DFT results

orthorhombic lead difluoride; r2SCAN meta-GGA; K/G 3.04; vl 2.96 km/s; shear-wave speed cs 1.42 km/s; mean sound velocity vm 1.59 km/s; TD 188 K; amorphous limit of the lattice thermal conductivity 0.51 W/(m K) [measured: PbF2 (Fm-3m): mean speed of sound 1.94 km/s (Debye-model mean phonon velocity); PbF2 (fluorite, Fm-3m): longitudinal speed of sound 3.43 km/s (polycrystal), transverse speed of sound 1.717 km/s (single crystal, 300 K, Hill average of single-crystal constants, ultrasonic pulse), Debye temperature 218.8 K (single crystal, 298 K, from elastic constants, from Hill average velocities, resonance)]
Ca₄AgGa₃ (#25); r2SCAN meta-GGA (remark: metallic, and in good metals electrons carry most of the heat); K/G 1.80; vl 4.21 km/s; shear-wave speed cs 2.38 km/s; mean sound velocity vm 2.64 km/s; TD 265 K; amorphous limit of the lattice thermal conductivity 0.56 W/(m K)
Ti₄MoBi₂ (#140); r2SCAN meta-GGA (remark: metallic, and in good metals electrons carry most of the heat); K/G 1.93; vl 4.09 km/s; shear-wave speed cs 2.27 km/s; mean sound velocity vm 2.52 km/s; TD 273 K; amorphous limit of the lattice thermal conductivity 0.63 W/(m K)
SiP₂Se₆ (#146); r²SCAN+rVV10; K/G 1.50; vl 3.34 km/s; shear-wave speed cs 1.98 km/s; mean sound velocity vm 2.20 km/s; TD 226 K; amorphous limit of the lattice thermal conductivity 0.48 W/(m K)
Zr₂BN (#63); r2SCAN meta-GGA (remark: metallic, and in good metals electrons carry most of the heat); K/G 1.62; vl 7.58 km/s; shear-wave speed cs 4.41 km/s; mean sound velocity vm 4.90 km/s; TD 622 K; amorphous limit of the lattice thermal conductivity 1.7 W/(m K)
monoclinic ferric niobate (#13); r²SCAN+U; K/G 2.55; vl 7.56 km/s; shear-wave speed cs 3.84 km/s; mean sound velocity vm 4.30 km/s; TD 577 K; amorphous limit of the lattice thermal conductivity 1.7 W/(m K)
LuNbN2 (P63/mmc); r2SCAN meta-GGA; K/G 1.39; vl 6.96 km/s; shear-wave speed cs 4.21 km/s; mean sound velocity vm 4.65 km/s; TD 611 K; amorphous limit of the lattice thermal conductivity 1.7 W/(m K)
LaRhGa2Al4 (P4/mmm); r2SCAN meta-GGA (remark: metallic, and in good metals electrons carry most of the heat); K/G 1.56; vl 5.80 km/s; shear-wave speed cs 3.41 km/s; mean sound velocity vm 3.78 km/s; TD 424 K; amorphous limit of the lattice thermal conductivity 1.0 W/(m K)
SrRh₄Zn₈ (#139); r2SCAN meta-GGA (remark: metallic, and in good metals electrons carry most of the heat); K/G 2.37; vl 4.69 km/s; shear-wave speed cs 2.44 km/s; mean sound velocity vm 2.73 km/s; TD 324 K; amorphous limit of the lattice thermal conductivity 0.85 W/(m K)
Ca₂Ru₂Si₂C (#12); r2SCAN meta-GGA (remark: metallic, and in good metals electrons carry most of the heat); K/G 1.58; vl 6.11 km/s; shear-wave speed cs 3.58 km/s; mean sound velocity vm 3.97 km/s; TD 457 K; amorphous limit of the lattice thermal conductivity 1.1 W/(m K)
Y2SnSe4 (Fd-3m); r²SCAN+rVV10; K/G 9.17; vl 3.50 km/s; shear-wave speed cs 1.08 km/s; mean sound velocity vm 1.23 km/s; TD 117 K; amorphous limit of the lattice thermal conductivity 0.32 W/(m K)
RbMg₄Mn₆O₁₅ (#229); r²SCAN+U (remark: metallic, and in good metals electrons carry most of the heat); K/G 1.56; vl 7.34 km/s; shear-wave speed cs 4.32 km/s; mean sound velocity vm 4.78 km/s; TD 641 K; amorphous limit of the lattice thermal conductivity 1.8 W/(m K)
cubic perovskite TlCoF₃; r²SCAN+U; K/G 2.42; vl 4.19 km/s; shear-wave speed cs 2.16 km/s; mean sound velocity vm 2.42 km/s; TD 298 K; amorphous limit of the lattice thermal conductivity 0.81 W/(m K)
CaFeSn(PO4)3 (R3c); r²SCAN+U; K/G 2.27; vl 7.76 km/s; shear-wave speed cs 4.09 km/s; mean sound velocity vm 4.57 km/s; TD 577 K; amorphous limit of the lattice thermal conductivity 1.6 W/(m K)
TiFePt₆ (#123); r2SCAN meta-GGA (remark: metallic, and in good metals electrons carry most of the heat); K/G 2.40; vl 4.71 km/s; shear-wave speed cs 2.44 km/s; mean sound velocity vm 2.73 km/s; TD 331 K; amorphous limit of the lattice thermal conductivity 0.88 W/(m K)
YScMg (Cmcm); r2SCAN meta-GGA (remark: metallic, and in good metals electrons carry most of the heat); K/G 2.20; vl 4.80 km/s; shear-wave speed cs 2.56 km/s; mean sound velocity vm 2.86 km/s; TD 284 K; amorphous limit of the lattice thermal conductivity 0.62 W/(m K)